composition & method & cell volume V \\
\hline
BaMoO3 (cubic perovskite, Pm-3m, 5 atoms per cell) & experiment & 65.94 Å³, or 13.19 Å³ per atom \\
LiMgPO4 (Pnma, Z = 4, diffraction) & experiment & 281.3 Å³, or 10.05 Å³ per atom \\